Computed values

rhombohedral Pt3S8Te in R-3m, rhombohedral by r2SCAN+rVV10 => calculated direct-gap volume deformation potential aV 0.39 eV, incompressibility K 29.2 GPa
C4H7BrINS2 in Cc by r2SCAN+rVV10 => K0 13 GPa
Zn2Cd2SSe2Te in Amm2 by r2SCAN+D3(BJ) => calculated smallest valence-to-conduction band gap at the same k-point 0.846 eV
rhombohedral B2H8Pu in R-3m, rhombohedral by r2SCAN => absorption cross section per unit volume of a small sphere in water from 400 to 700 nm 7.7 μm²/μm³, absorption cross section per unit volume of a small sphere in water from 700 to 1350 nm 11 μm²/μm³
rhombohedral As3Co3NiS5 in R3, rhombohedral by r2SCAN => Ni 3d partial density of states at the Fermi level per eV per Ni atom 0.34, Co 3d partial density of states at the Fermi level per eV per Co atom 0.44, As 4s partial density of states at the Fermi level per eV per As atom 0.042, As 4p partial density of states at the Fermi level per eV per As atom 0.11, S 3p partial density of states at the Fermi level per eV per S atom 0.18
monoclinic Al2BrClTe2 in Cm, monoclinic by r2SCAN+D3(BJ) => lowest optical-branch frequency at the BZ center (negative for an imaginary mode) 38.88 cm-1
orthorhombic As2Se3 (arsenic triselenide) in Pnma, orthorhombic by HSE06 => calculated energy gap 1.28 eV [experiment: As2Se3 (amorphous): optical gap 1.73 eV (300 K, bulk glass)]
monoclinic Ag2F8PbTi in P2/m, monoclinic by r2SCAN => effective mass of electrons along the crystallographic b axis 3.2 m₀, me* (7° from [100]) 8.8 m₀, electron mass 7° off the ab-plane normal 15 m₀
monoclinic GeSn in C2/m, monoclinic by PBEsol => average volume per atom 28.5 A^3/atom
K4P2S6·4H2O in P21/c by r2SCAN => vibrational Helmholtz energy A_vib at 50 K 132 meV per atom, vibrational Helmholtz energy A_vib at 100 K 129 meV per atom, vibrational Helmholtz energy A_vib at 200 K 116 meV per atom, vibrational Helmholtz energy A_vib at 298 K 96 meV per atom, vibrational Helmholtz energy A_vib at 600 K 1 meV per atom, vibrational Helmholtz energy A_vib at 1000 K -172 meV per atom
tetragonal In3Sc4Zr in I4/mmm, tetragonal by r2SCAN => average volume per atom 22.5 A^3/atom
monoclinic C12H10Mn2N4O10 in P21/c, monoclinic by r2SCAN+rVV10 => electron effective mass 16.00 m₀
orthorhombic AsCoHO5Sr in P212121, orthorhombic by r2SCAN+U and HSE06 => C11 151 GPa, C12 60.7 GPa, C13 59.6 GPa, C22 126 GPa, C23 50.2 GPa, C33 195 GPa
monoclinic BiRb2Se4Y in P2/m, monoclinic, 300 K by r2SCAN+rVV10 => lattice contribution to the thermal conductivity parallel to a 2.0 W/m·K, lattice thermal conductivity κl in the b direction 2.4 W/m·K, κ_lat (c axis) 1.5 W/m·K
HfMoAl in Pnma by r2SCAN => avg. Bader vol. (Hf) 16.0 Å3, avg. Bader vol. (Mo) 21.8 Å3, avg. Bader vol. (Al) 15.2 Å3
rhombohedral Ag2La2Pd15 in R-3m, rhombohedral by r2SCAN => product of resistivity and electron mean free path along the least favourable axis 15.7 ×10⁻¹⁶ Ω m²
V6Mo5Ru in Immm by r2SCAN => C44 73.0 GPa, C55 144 GPa, C66 72.2 GPa
Y4BiSbSe2 in P2/m by r2SCAN+rVV10 => reflectivity (450 nm) 35 %, reflectivity (550 nm) 28 %, reflectivity (633 nm) 28 %, reflectivity (650 nm) 28 %
LiTaRuPb in F-43m by HLE17 (remark: doubtful) => hole effective mass mh* harmonically averaged over directions 0.753 m₀
Sr3Cr2O8 in P1 by r2SCAN+U => calculated direct-gap volume deformation potential aV 0.27 eV, logarithmic derivative of the magnetic moment with respect to volume 0.17, incompressibility K 84.9 GPa
VPd5 in Cmmm, double counting: fixed, bands: pbesol, kelvin: 600 by PBEsol+DMFT at 600 K with a fixed double counting => magnetic-ion character at the poorer band edge in DMFT, set to 0 if gapless or if a wide band determines the gap 0.00 %
face-centered cubic Au (111)/hexagonal Sc2O2S (0001) interface by r2SCAN+rVV10 (remark: this method failed a lab check: work of separation) => ideal work of separation 0.647 J m-2
orthorhombic Ba4CdSn4Zn3 in Imm2, orthorhombic by PBEsol => average volume per atom 31.1 A^3/atom
monoclinic O6OsPb2 in P21/c, monoclinic by r2SCAN => main component Vzz of the EFG tensor at Pb 17.6 ×10²¹ V/m²
Nb3Au in Pm-3n by SCAN+rVV10 => density of states within about 0.4 eV of the Fermi energy 1.147 states/eV per atom
tetragonal Fe2IrTa in P4/mmm, tetragonal by r2SCAN => absorptive part of the interband relative permittivity at 0.5 eV 58, absorptive part of the interband relative permittivity at 0.75 eV 43, absorptive part of the interband relative permittivity at 1 eV 34, absorptive part of the interband relative permittivity at 1.25 eV 34, absorptive part of the interband relative permittivity at 1.5 eV 35, absorptive part of the interband relative permittivity at 2 eV 27
orthorhombic As2CsInRb2 in Ibam, orthorhombic by r2SCAN+rVV10 => n(In 5p) per atom summed over filled states 1.8, n(As 4s) per atom summed over filled states 1.7, arsenic 4s band centre (filled states only, valence band top at zero) -9.38 eV, n(As 4p) per atom summed over filled states 4.3, arsenic 4p band centre (filled states only, valence band top at zero) -1.09 eV
YGG (yttrium gallium garnet) by r2SCAN => average volume per atom 11.6 A^3/atom [experiment: volume 11.55 Å³/atom (diffraction)]
tetragonal O4PtSn in I41md, tetragonal by r2SCAN => E_f -1.23 eV per atom
tetragonal B2N3Ni2Pr3 in I4/mmm, tetragonal by r2SCAN => 300 K resistivity of 8-nm-wide square nanowires from r2SCAN, corrected for spin-orbit interaction where applicable 56.0 μΩ cm, Drude relaxation time at 300 K (r2SCAN, with any spin-orbit correction) 6.2 fs, ρph(77 K) from Ziman's formula (r2SCAN, with any SOC correction) 4.31 μΩ cm, plasma frequency (r2SCAN, with any SOC correction) 3.96 eV, temperature coefficient of the phonon-limited resistivity at 300 K (r2SCAN, with any spin-orbit correction) 0.430 % per K, ρ_max/ρ_min over crystal directions 2.16
monoclinic AlLa2P3 in C2/c, monoclinic by r2SCAN shifted to the HSE06 gap => calculated absorption onset relative to the band gap 0.39 eV, optical absorption edge at 10 μm⁻¹ (direct transitions only) 1.79 eV, direct absorption coefficient at 589 nm 21 per μm, theoretical maximum power conversion efficiency of a 0.5 μm thick solar cell from direct absorption 22.4 %
triclinic C9H16B9CoP2 in P-1, triclinic by r2SCAN+rVV10 => electron effective mass 4.90 m₀